MgPdCm2O6 in P21/c | HSE | computed smallest direct gap: 3.22 eV | computed fundamental gap including spin–orbit effects: 2.73 eV
CaRh<sub>2</sub>O<sub>6</sub> in #162 | HSE | computed smallest direct gap: 1.15 eV
Rb2RuO2F4 in C2/m | r²SCAN | computed smallest direct gap: 1.45 eV
CsCeHgBr₆ in P312, no. 149 | HSE | computed smallest direct gap: 3.15 eV
Zn<sub>5</sub>TeS<sub>4</sub> in #119 | HSE | computed smallest direct gap: 2.20 eV
Hf₂Pd₂AlBi in I-42d, no. 122 | HSE | computed smallest direct gap: 0.55 eV | computed fundamental gap including spin–orbit effects: 0.55 eV | computed spin-orbit-corrected direct band-gap energy: 0.55 eV
ThOSe in P4/nmm, on the r2SCAN structure | TASK | computed smallest direct gap: 1.80 eV [lab value: band gap = 1.65 eV (single crystal, single-crystal optical absorption)]
CuMnGaO<sub>4</sub> in #91 | r2SCAN+U | computed smallest direct gap: 0.27 eV
anglesite (PbSO4) in Pnma | HSE | computed smallest direct gap: 5.90 eV | computed fundamental gap including spin–orbit effects: 5.06 eV | computed spin-orbit-corrected direct band-gap energy: 5.30 eV
Rb<sub>2</sub>CuVCl<sub>6</sub> in #164 | HSE | computed smallest direct gap: 1.71 eV
KAgCoBr4 in I-4 | HSE | computed smallest direct gap: 3.57 eV
C<sub>6</sub>H<sub>12</sub>Cl<sub>2</sub>CuN<sub>4</sub>O<sub>4</sub> in #14 | HSE | computed smallest direct gap: 3.88 eV
BaPdV2O8 in P-3 | HSE | computed smallest direct gap: 3.45 eV | computed fundamental gap including spin–orbit effects: 3.33 eV
Pb<sub>2</sub>CrTaO<sub>6</sub> in #225 | r2SCAN+U | computed smallest direct gap: 2.62 eV | computed fundamental gap including spin–orbit effects: 2.27 eV
ScSiCN in #186 | HSE | computed smallest direct gap: 3.43 eV
Cu<sub>2</sub>BeGeTe<sub>4</sub> in #82 | HSE | computed smallest direct gap: 1.03 eV | computed fundamental gap including spin–orbit effects: 0.47 eV | computed spin-orbit-corrected direct band-gap energy: 0.79 eV